DFT results

Q: What does DFT (r2SCAN) give for cubic Laves phase CaPt₂?
A: The hyperbolic window width ΔE is 0.00 eV, the C* is 6, the L* value is 80, the a* is 0.00, the b* is 6 and the minimum plasma energy over polarizations is 4.89 eV.

Q: What does DFT (PBE) give for ordered In₀.₇₅Al₀.₂₅As [Cm] (under uniaxial strain of -2% in the [100] direction)?
A: The V/N is 27.5 Å3/atom.

Task: estimate the GW (G0W0@PBE) result for wurtzite MgTe.
Answer: computed smallest direct gap 3.713 eV
Experiment gives it a band gap of 3.49 eV (β, wurtzite, direct).

Q: What does DFT (r2SCAN) give for ordered Sr₀.₅Ca₀.₅MnOS [P3m1]?
A: The total magnetic moment per atom is 0.00 Bohr magnetons per atom.

Q: What does DFT (PBE) give for pyrite-type NiAs₂?
A: The total magnetic moment per atom is 0.00 Bohr magnetons per atom.

Task: estimate the r²SCAN, harmonic result for CsAs₂F₇ [C2/m].
Answer: minimum optical phonon frequency at q = 0 (r2SCAN, imaginary given as negative) -33 cm-1, highest optical phonon frequency at the Gamma point calculated with r2SCAN without LO/TO splitting 652 cm-1, r2SCAN frequency of the softest cell-doubling mode (imaginary shown as negative) -50 cm-1, softest unstable phonon frequency calculated with the r2SCAN functional (negative, or 0 if there is none) -50 cm-1 and highest lattice vibrational frequency from the r2SCAN meta-GGA 677 cm-1

Task: estimate the DFT (r2SCAN) result for Ca₂P₂Se₆ [P2₁/c].
Answer: computed E_gap 2.61 eV

Q: What does BLYP give for the (11-20) surface of B4N2AsP [R3m] (7.4 Å film)?
A: The surface ionization energy is 4.27 eV.

Q: What does DFT (LDA) give for TiGeSi₂O₈ [P3m1] (under an applied pressure of 5 GPa)?
A: The directionally averaged hole effective mass (harmonic mean) is 1.786 m₀.

Task: estimate the SevenNet-l3i5+D3(BJ) (machine-learned potential) result for a sheet of SnPtS2Se2 [Pm] (1 layer).
Answer: cleaving energy 0.48 J m-2

Q: What does r²SCAN+U give for MnNbO₄ [C2/m]?
A: The density is 4.56 g/cm^3.
Experimentally, MnNbO4 (rutile, P42/mnm) has a density of 5.02 g/cm³ (293 K, pycnometry).

Q: What does MEAM (force field) give for Cr3Si-type V₃Pt (under uniaxial strain of +3% in the [001] direction)?
A: The strain energy per atom is 7.641 meV atom⁻¹ and the applied uniaxial stress (σ > 0 for tension) is 5.718 GPa.

Q: What does DFT (r2SCAN) give for Be₈BC₃H [P4mm]?
A: The density is 2.30 g/cm^3 and the atomisation energy per atom is 4.86 eV per atom.

Task: estimate the DFT (PBE) result for B2 PdCu [Pm3̄m] (under an applied pressure of 20 GPa) (remark: doubtful).
Answer: DOS near EF (about ±0.2 eV) 0.642 states/eV per atom

Task: estimate the r²SCAN, of the electrons alone, at long wavelengths result for InAlN2 [Pna21].
Answer: refr. index 2.345 and linear birefringence 0.068

Task: estimate the DFT (r2SCAN) result for wurtsalt ZnZrN₂ (temperature: 300, carriers: holes, doping: 19).
Answer: μh (AMSET, 300 K, second-best axis) 159 cm2/V·s, fraction of hole scattering due to polar phonons in the pure crystal at 300 K 83 %, Fröhlich scattering rate for holes in the pristine material at 300 K 18.1 per ps, AMSET carrier mobility at a p-type doping level of 10¹⁹ cm⁻³ and T = 300 K 114 cm2/V·s, AMSET electrical conductivity at 300 K for a hole concentration of 10¹⁹ cm⁻³ 182 S/cm and peak p-type ZT at 300 K with an assumed lattice thermal conductivity 0.52

Q: What does r²SCAN+rVV10 give for KBa₂Te₂ [P4/nmm]?
A: The V/N is 50.1 Å3/atom.

Q: What does DFT (r2SCAN) give for ScIr₃Al₂ [P3̄m1]?
A: The rigidity modulus is 120.3 GPa and the Young modulus is 306 GPa.

Q: What does DFT (PBEsol) give for NbSiAs [P4/nmm] (-3.6% biaxial strain in the (001) plane, other dimensions held)?
A: The nearest-neighbor distance averaged over all atoms is 2.528 angstrom, the shortest Nb nearest-neighbour distance is 2.608 angstrom and the longest Nb bond length in the first coordination shell is 2.781 angstrom.

Q: What does DFT (PBE) give for ordered Ta₀.₅Nb₀.₅B [P6̄m2]?
A: The DOS near EF (about ±0.2 eV) is 0.146 states/eV per atom.

Task: estimate the DFT (PBEsol) result for ordered Mg₀.₅Zn₀.₅S₀.₅Se₀.₅ [Pmm2].
Answer: vt (polycrystal) 2.415 km s⁻¹ and θD from elastic constants 286.5 K

Task: estimate the DFT (PBEsol) result for Cu3Au-type ScPt₃.
Answer: λe-ph 0.291 and mean free path le of conduction electrons at 300 K 9.223 nm

Q: What does r²SCAN with independent particles and HSE06's gap give for B₃P₄N₃Se₂ [P3]?
A: The high-frequency dielectric constant ε∞ in the independent-particle approximation is 4.03, the constringence is 17.2, the polarization anisotropy of the absorption onset is 0.09 eV, the photovoltaic efficiency limit for an absorber thickness of 500 nm is 1.6 % and the optical absorption coefficient α at 589 nm is 0.00 per μm.

Task: estimate the hybrid DFT (HSE06) result for RbKO [Pnma].
Answer: computed smallest direct gap 3.05 eV

Q: What does DFT (PBEsol) give for rhombohedral Sb [R3̄m] (under uniaxial strain of -1% in the [11̄00] direction)?
A: The V/N is 29.7 Å3/atom.
In the lab, unstrained Sb (R-3m) shows a volume of 30.20 Å³/atom (diffraction).

Q: What does r²SCAN, averaged at 300 K give for RaBeO₂ [Cmce]?
A: The average effective mass of holes is 1.86 m₀.

Q: What does DFT (PBE) give for Ag₂Te [Pn3̄m]?
A: The total magnetic moment per atom is 0.00 Bohr magnetons per atom.

Task: estimate the r²SCAN, of the electrons alone, at long wavelengths result for alpha-KNO₃ [Pnma].
Answer: refr. index 1.442 and linear birefringence 0.162
Measurements on it find a refractive index of 1.335 (at 589 nm, lower of two listed indices) and a size of the birefringence of 0.17 (orthorhombic nitre, at 589 nm).

Q: What does DFT (LDA) give for NiPtAl2 [P4/mmm]?
A: The V/N is 12.8 Å3/atom.

Q: What does DFT (PBEsol) give for WTaCSi [Pmm2]?
A: The lowest zone-center optical phonon frequency (negative if imaginary) is 97.44 cm-1.

Q: What does DFT (r2SCAN) give for ScNiGa [P6̄2m]?
A: The density is 6.26 g/cm^3, the atomisation energy per atom is 4.51 eV per atom and the density of states at the Fermi level is 0.80 per eV per atom.

Task: estimate the G0W0@r²SCAN (with r²SCAN's spin-orbit coupling added) result for K₂HgO₂ [I4/mmm].
Answer: computed lowest direct energy gap at the G0W0 level including spin–orbit interaction 4.50 eV and computed Eg,dir − Eg (G0W0+SOC) 0.34 eV